{"compound": "Pt4Cu3Al2", "space_group": "P-3m1", "method": "r2SCAN", "energy of formation [eV/atom]": -0.62}
{"compound": "ZnGa2Se3S", "space_group": "P1", "method": "r2SCAN", "remark": "signs depend on the cell's orientation", "Pockels coefficient (r41) [pm/V]": 3.14, "Pockels coefficient (r52) [pm/V]": 3.11, "Pockels coefficient (r63) [pm/V]": 3.07, "Pockels coefficient (r51) [pm/V]": -0.42, "Pockels coefficient (r43) [pm/V]": 0.40, "Pockels coefficient (r23) [pm/V]": 0.35}
{"compound": "GaCrSe3", "space_group": "Pnma", "method": "r2SCAN", "bulk modulus [GPa]": 36}
{"compound": "ZnAs2", "space_group": "Pna21", "method": "TASK", "mean electron mass [m_e]": 0.50, "observed": "ZnAs2 (monoclinic, P21/c): electron mass 0.35 m_e"}
{"compound": "AlB2-type magnesium diboride", "space_group": "P6/mmm", "method": "r2SCAN", "net moment [μB/atom]": 0.00}
{"compound": "Nb2O5", "space_group": "C2", "system": "holes", "method": "r2SCAN+SOC", "Seebeck coefficient at 300 K (doping 1e+18 per cm³) [μV/K]": 562, "Seebeck coefficient at 300 K (doping 1e+19 per cm³) [μV/K]": 364, "Seebeck coefficient at 300 K (doping 1e+20 per cm³) [μV/K]": 178, "Seebeck coefficient at 300 K (doping 1e+21 per cm³) [μV/K]": 55}
{"compound": "amorphous aluminum-hafnium-oxygen (25 at.% Al, 12.5 at.% Hf and 62.5 at.% O)", "system": "N in an interstitial position (N_i), site-to-site average", "method": "r2SCAN", "remark": "the same calculation in HSE06 failed its lab check; a learned potential made the glass", "transition level above valence band (0/-3) [eV]": 2.07}
{"compound": "La4SiAsTe2", "space_group": "P2/m", "method": "r2SCAN+rVV10", "states at Fermi level with spin-orbit coupling [per eV per atom]": 0.31}
{"compound": "C6H14ClNO3Zn", "space_group": "P-1", "method": "r2SCAN+rVV10", "energy above hull [meV/atom]": 157, "cohesive energy [eV/atom]": 4.12, "density [g/cm³]": 1.86}
{"compound": "chalcopyrite AgGaSe2", "space_group": "I-42d", "system": "+2.4% uniaxial strain along [110]", "method": "PET-OMAD-S+D3(BJ) (machine-learned potential)", "lowest optical phonon at the zone centre (negative if imaginary) [cm⁻¹]": 14.35}
{"compound": "Sr3Bi2S6", "space_group": "R-3m", "method": "r2SCAN+D3(BJ)", "volume [Å³/atom]": 26.7}
{"compound": "ScFe6Ga6", "space_group": "Immm", "method": "r2SCAN", "highest phonon frequency [cm-1]": 322, "mean phonon frequency [cm-1]": 193, "Debye temperature of the mean phonon frequency [K]": 370, "widest phonon gap [cm-1]": 0, "zero point energy [meV/atom]": 35.9, "isochoric specific heat at 298 K [J/(g K)]": 0.375}
{"compound": "LaNiPdGa2", "space_group": "P4/nmm", "method": "r2SCAN", "plasma frequency [eV]": 4.16, "rms Fermi velocity [×10⁵ m/s]": 4.47, "resistivity times mean free path [×10⁻¹⁶ Ω m²]": 13.7, "lowest plasma frequency [eV]": 2.87, "highest plasma frequency [eV]": 4.68, "resistivity times mean free path along best axis [×10⁻¹⁶ Ω m²]": 10.9}
{"compound": "Ti7InN2", "space_group": "Fm-3m", "method": "HSE06", "volume [Å³/atom]": 14.3}
{"compound": "Sn2TaSe4Te2", "space_group": "C2/m", "system": "+1% biaxial strain in the (001) plane", "method": "r2SCAN+D3(BJ)", "lowest optical phonon at the zone centre (negative if imaginary) [cm⁻¹]": -54.94}
{"compound": "Na2HgIn3", "space_group": "Pmm2", "method": "r2SCAN", "interband ε2 (3 eV)": 8.0, "interband ε2 (5 eV)": 2.6}
{"compound": "A15 Mo3Pt", "system": "calculated at 600 K", "method": "r2SCAN", "frequency below which heat is carried (50%) [cm-1]": 75, "frequency below which heat is carried (90%) [cm-1]": 193}
{"compound": "MgZn4S5", "space_group": "P3m1", "system": "Mg vacancy, site 1a at 0 0 0, in the growth that favours it most", "method": "r2SCAN with HSE06 band edges", "formation energy with Fermi level at valence band top (charge +2) [eV]": 1.61, "formation energy with Fermi level at valence band top (charge +1) [eV]": 2.16, "formation energy with Fermi level at valence band top (charge 0) [eV]": 2.71, "formation energy with Fermi level at valence band top (charge -1) [eV]": 3.36, "formation energy with Fermi level at valence band top (charge -2) [eV]": 4.64}
{"compound": "Ca2ScNbO6", "space_group": "P21/c", "system": "holes", "method": "r2SCAN+SOC", "remark": "The holes are so heavy that they may hop rather than move in bands, which the calculation assumes", "highest power factor over relaxation time (300 K) [×10¹⁰ W/(m K² s)]": 19, "highest power factor over relaxation time (600 K) [×10¹⁰ W/(m K² s)]": 25, "highest power factor over relaxation time (900 K) [×10¹⁰ W/(m K² s)]": 29}
{"compound": "zinc tin diphosphide (ZnSnP2)", "space_group": "P-4m2", "method": "PBEsol", "remark": "without LO-TO splitting", "top optical phonon [cm-1]": 330}
{"compound": "YRuO3", "space_group": "Pnma", "system": "(010) biaxial strain, ε = +1.6%", "method": "PBEsol", "calculated band gap [eV]": 0.00, "observed": "unstrained YRuO3 (Pnma): band gap 0.07 eV (temperature dependence of resistivity)"}
{"compound": "rock-salt caesium hydride", "method": "rev-vdW-DF2", "elastic constant C33 [GPa]": 27.0, "elastic constant C44 [GPa]": 5.0, "elastic constant C66 [GPa]": 5.0}
{"compound": "MgTaAu2", "space_group": "I4/mmm", "method": "OFR2", "calculated band gap [eV]": 0.00}
{"compound": "Sr2NiRhO5", "space_group": "Cc", "method": "r2SCAN+U", "energy of formation [eV/atom]": -1.96}